crystal; symmetry; case; theory; remark; result; measured
LuSbO₄; I4₁/a; -; vdW-DF2; -; CBM effective mass 0.33 m_e; -
CsTlGeOSe₂; C2/m; -; r²SCAN+rVV10; -; "number of 5p electrons per cesium atom in filled states 5.9; VBM-referenced center of mass of the occupied Cs 5p partial DOS -7.90 eV; number of 6s electrons per thallium atom in filled states 1.9; VBM-referenced center of mass of the occupied Tl 6s partial DOS -4.18 eV; number of 6p electrons per thallium atom in filled states 0.9; VBM-referenced center of mass of the occupied Tl 6p partial DOS -1.67 eV"; -
GaAs(110)–ScP interface; -; -; r2SCAN meta-GGA; -; interface energy 0.52 J/m2; -
BaCl₂F₈; I4̄; -; r2SCAN meta-GGA; -; "mean net atomic charge of Ba from Bader analysis 1.79 e; mean net atomic charge of Cl from Bader analysis 1.25 e; mean net atomic charge of F from Bader analysis -0.54 e"; -
Ca₃RhAg; Fmmm; -; r2SCAN meta-GGA; -; "number of 4d electrons per rhodium atom in filled states 9.0; rhodium 4d band centre (filled states only, Fermi level at zero) -1.84 eV; number of 4d electrons per silver atom in filled states 9.9; silver 4d band centre (filled states only, Fermi level at zero) -4.84 eV"; -
TiRh; P4/mmm; ε_biax = +2% in the (001) plane, all other strains zero; r²SCAN+rVV10; -; "density of states within about 0.2 eV of the Fermi energy 1.228 states/eV per atom; mean magnitude of the group velocity on the Fermi surface 3.506 10⁵ m/s; strain-induced change in total energy 15.00 meV atom⁻¹; ⟨σ_∥⟩ (tension positive) 8.009 GPa"; -
monoclinic fergusonite LuNbO₄; -; temp. 600 K; r2SCAN meta-GGA; -; "κ_ph ∥ a 3.0 W/m·K; lattice thermal conductivity along [010] 2.4 W/m·K; κ_lat (c axis) 2.9 W/m·K"; -
C₂₂H₂₈Cl₆O₂Sn₂; P1̄; -; r²SCAN+rVV10; -; "distance to the convex hull 128 meV atom⁻¹; crystal binding energy relative to isolated atoms 4.53 eV/atom; density ρ 1.95 g/cm^3; E_form (SOC) -0.276 eV/atom"; -
ordered K₀.₅Na₀.₅AlSb₄; Pmn2₁; -; HSE06 hybrid DFT; -; computed smallest direct gap 0.69 eV; -
Cs₂BiInBr₆; P2₁/c; -; r²SCAN+rVV10; -; "electric field gradient V_zz at Cs 2.45 ×10²¹ V/m²; asymmetry parameter η of the Cs EFG tensor 0.65; unsigned quadrupole coupling constant (QCC) of Cs 0.203 MHz; highest ν_NQR(Cs) 0.042 MHz; electric field gradient V_zz at Bi -2.78 ×10²¹ V/m²; asymmetry parameter η of the Bi EFG tensor 0.27"; -
Ca₄InGa₂; R3̄m; -; r2SCAN meta-GGA; -; "optical absorption per unit volume of a small spherical particle in water between 400 and 700 nm 26 μm²/μm³; optical absorption per unit volume of a small spherical particle in water between 700 and 1350 nm 5.3 μm²/μm³"; -
K₂LiPSe₄; Fddd; -; HSE06 hybrid DFT; -; "computed smallest direct gap 2.54 eV; computed electronic band gap E_g with SOC included 2.45 eV"; -
ordered Sc₃GeTe₁.₅Se₀.₅; C2/m; -; r2SCAN meta-GGA; -; "elastic stiffness constant C11 157 GPa; elastic stiffness constant C12 29.3 GPa; elastic stiffness constant C13 33.6 GPa; elastic stiffness constant C22 136 GPa; elastic stiffness constant C23 58.1 GPa; elastic stiffness constant C33 129 GPa"; -
NaSi₃BO₈; P1̄; -; revTPSS, Reuss's bound, as under hydrostatic pressure; -; incompressibility 60 GPa; bulk modulus = 68.7 GPa (triclinic feldspar, B ordered in T1o, high-pressure powder X-ray diffraction)
Tb₂FeCo₃; R3̄m; (112̄3) slab; r2SCAN meta-GGA; -; work function φ 3.37 eV; -
1L-MoₓW₁₋ₓSe₂ (x = 0.25)/1L-ZrSe₂; -; -; r²SCAN+rVV10 with HSE06 band edges; this method failed a lab check: barrier for holes; valence-band edge of the bottom layer above that of the top layer -0.595 eV; -
CsBiMgTe₃; P2₁/m; -; r²SCAN+rVV10; -; computed smallest direct gap including spin–orbit coupling (SOC) 1.16 eV; -
Ta3Mo7; C2/m; -; r2SCAN meta-GGA; -; "optical absorption per unit volume of a small spherical particle in water between 400 and 700 nm 11 μm²/μm³; optical absorption per unit volume of a small spherical particle in water between 700 and 1350 nm 3.8 μm²/μm³"; -
La₄InTe₂Se; P2/m; -; r²SCAN+rVV10; -; "interband contribution to ε_2 at 3 eV 4.1; interband contribution to ε_2 at 5 eV 7.5"; -
CrZrSbO₆; P4₂nm; temp. 300 K; r²SCAN+U; -; "cutoff frequency for 50% of the phonon heat transport in 100 nm grains 113 cm-1; cutoff frequency for 90% of the phonon heat transport in 100 nm grains 277 cm-1"; -
CsAlP₂Se₇; C2; -; r²SCAN+rVV10; -; "electric field gradient V_zz at Cs 6.85 ×10²¹ V/m²; asymmetry parameter η of the Cs EFG tensor 0.62; unsigned quadrupole coupling constant (QCC) of Cs 0.568 MHz; highest ν_NQR(Cs) 0.117 MHz; electric field gradient V_zz at Al -0.59 ×10²¹ V/m²; asymmetry parameter η of the Al EFG tensor 0.26"; -
KVSe2; R-3m; -; r2SCAN meta-GGA; -; "distance to the convex hull 32 meV atom⁻¹; crystal binding energy relative to isolated atoms 3.81 eV/atom; density ρ 4.30 g/cm^3"; -
OsGaTl; I4mm; -; DFT (PBEsol); -; lowest Γ-point phonon frequency excluding acoustic modes (imaginary reported as negative) 64.67 cm-1; -
AgFe₂F₈; C2/m; -; r²SCAN+U; -; "hole mass 24° off [101] 2.6 m_e; hole effective mass along b 6.1 m_e"; -